Compound	Symmetry	Case	measured	Theory	Mean atomic volume [Å³/atom]
Mn5ZnGa4	P4/mmm, no. 123	-	-	r2SCAN	13.5
HfMnFe2Co4	I4/mmm, no. 139	-	-	r2SCAN	12.6
MgZnSSe	P2/m, no. 10	at 9 GPa	-	PET-MAD-S 1.6 (machine-learned potential)	16.6
MgNi2	Fd-3m, no. 227	-	MgNi2 (P63/mmc): volume = 13.29 Å³/atom (diffraction)	r2SCAN	12.8
Eu2CuZn	R3m, no. 160	-	-	optPBE-vdW	28.6
VTl2F4	I4/mmm, no. 139	+0.8% biaxial strain in the (001) plane	-	PET-OMat-S (machine-learned potential)	18.4
BaAlRhO4	R-3, no. 148	-	-	r2SCAN	15.0
TiRuSi	Ima2, no. 46	-	volume = 14.16 Å³/atom (diffraction)	r2SCAN	14.1
La3LuO6	P3m1	-	-	r2SCAN	15.5
Ti3In	I4/mmm, no. 139	-	-	PBEsol	17.5
LaAg4Zn2	I4/mmm	-	-	HSE06	19.6
Ba3SnS4	Pmm2, no. 25	at 2 GPa	-	PBEsol+D3(BJ)	26.5